According to r2SCAN with spin–orbit coupling, Mn5S8 in F-43m has a μ₀M_spin of 0.43 T.
At the r2SCAN level, Sn2WZrSe3S5 in P1 shows a mean atomic volume of 24.9 A^3/atom.
According to r2SCAN+rVV10, HgNa2Cl4 in Cmmm has an energy above the convex hull of 12 meV atom⁻¹, a cohesion energy of 2.76 eV/atom, a mass per unit volume of 3.78 g/cm³ and a formation enthalpy with spin-orbit coupling of -1.572 eV/atom.
At the r2SCAN level, AlMo2NbC2 in P6_3/mmc shows a mass per unit volume of 7.342 g/cm³, a ⟨dNN⟩ of 2.246 angstrom, a cell parameter a of 3.060 angstrom, a lattice constant c of 18.73 angstrom and an average Nb-site bond length (6 nearest neighbors) of 2.219 angstrom.
According to r2SCAN with HSE06 band edges, Si on Al's site in Cu2InAlS4 in I-42m (in the growth that favours it most) (remark: further charges may be stable) has a defect formation energy of the +1 charge state for EF at the valence band edge of -0.56 eV.
According to r2SCAN, the (112) surface of LaPtGa6 in P4/mmm has a r²SCAN adsorption energy of O of -0.97 eV.
According to r2SCAN+rVV10, LaKTe2 in R-3m has an energy above the convex hull of 0.0 meV atom⁻¹, a cohesion energy of 4.28 eV/atom, a mass per unit volume of 4.69 g/cm³ and a formation enthalpy with spin-orbit coupling of -1.739 eV/atom.
At the r2SCAN+SOC level, Au3Y2Si in R-3m shows a density of electronic states g(E) within roughly 0.2 eV on either side of the Fermi level of 0.511 states/eV per atom.
At the r2SCAN+rVV10 level, C4H8Cl2CoO2 in C2/c shows an electric field gradient Vzz at Co of 8.96 ×10²¹ V/m², a cobalt electric field gradient (EFG) asymmetry parameter of 0.82, a Co quadrupolar coupling constant CQ (absolute value) of 90.9 MHz, a frequency of the uppermost Co NQR line of 18.1 MHz, an electric field gradient Vzz at O of -19.1 ×10²¹ V/m² and an oxygen electric field gradient (EFG) asymmetry parameter of 0.65.
At the PET-OMat-S (machine-learned potential) level, Co2LuLaSi2 in Imma (+1.2% uniaxial strain along [100]) (remark: doubtful: it relaxed to a cell whose proportions differ from the given one's by over 8%) shows a minimum optical phonon frequency ω_min at the Γ point (imaginary modes negative) of 82.18 cm-1.
At the r2SCAN+rVV10 level, SnPb3S4 in Amm2 (-0.8% biaxial strain in the (001) plane) shows a minimum optical phonon frequency ω_min at the Γ point (imaginary modes negative) of -31.39 cm-1.
According to r2SCAN+D3(BJ)-ATM, a neutral Cs vacancy in BiAuCs2 in Cmcm (32-atom cell) has a net spin magnetization integrated over the cell of 0.970 Bohr magnetons and a largest local magnetic moment (spin contribution) of 0.077 Bohr magnetons.
At the N12 level, Na2BePbP2 in P3m1 shows a directional harmonic mean hole mass ⟨1/mh*⟩⁻¹ of 0.292 m_0, a G_Hill of 16.43 GPa, an E_VRH of 43.06 GPa, an elastic stiffness c11 of 114.7 GPa and an elastic stiffness c12 of 25.20 GPa.
According to r2SCAN, Mg5IrAg4 in P4/mmm has a shear elastic modulus of 34.5 GPa, an E of 90.7 GPa, a Poisson ratio of 0.31, a mass per unit volume of 7.16 g/cm³, a bulk modulus of 79.6 GPa and a universal elastic anisotropy (AU) of 3.5.
At the r2SCAN+rVV10 level, Bi in C2/m shows a mean atomic volume of 33.2 A^3/atom. Measurements on Bi (R-3m) find a volume of 34.99 Å³/atom (4 K, diffraction).
At the r2SCAN+rVV10 level, K3CeNp3S8 in R-3m shows a maximum integrated spin magnetization within an atomic sphere of 3.48 Bohr magnetons.
At the HSE06 level, Mo9Nb2Ta in Immm shows a mean atomic volume of 15.9 A^3/atom.
According to r2SCAN, LaBa7 in Fm-3m has a magnetic moment at the La site of 0.53 Bohr magnetons.
At the r2SCAN+rVV10 level, BiNaGeCl6 in P4_2nm shows a shortest Ge–Cl bond length of 2.64 angstrom, a shortest Bi–Cl bond length of 2.71 angstrom and a shortest Na–Cl bond length of 2.74 angstrom.
According to r2SCAN with spin–orbit coupling, electrons in Cs2LiAsO4 in Cmc21 has a (PF/τ)_max (300 K) of 2.8 ×10¹⁰ W/(m K² s), a (PF/τ)_max (600 K) of 7.6 ×10¹⁰ W/(m K² s) and a (PF/τ)_max (900 K) of 14 ×10¹⁰ W/(m K² s).
According to r2SCAN+rVV10, NpNa2Cs2Se4 in C2/m has an n-type DOS effective mass of 13 m_0, a Nc at 300 K of 1.2e+21 per cm³, an energy separation to the next conduction band of the same spin of 0.00 eV, an energy of the opposite-spin conduction band minimum above the CBM of 1.10 eV, a hole effective mass of 2.0 m_0 and a DOS effective mass m*_DOS (holes) of 2.1 m_0.
At the LDA level, Pd incorporated on the Ni sublattice in Ni3C in P6_322 (1 in 18) shows a density of electronic states g(E) within roughly 0.4 eV on either side of the Fermi level of 0.677 states/eV per atom.
At the rev-vdW-DF2 level, MoVPtS6 in Cm shows a mean atomic volume of 17.5 A^3/atom.
According to rVV10, Mo3Se4Te2 in P-3m1 has a compression modulus of 43 GPa.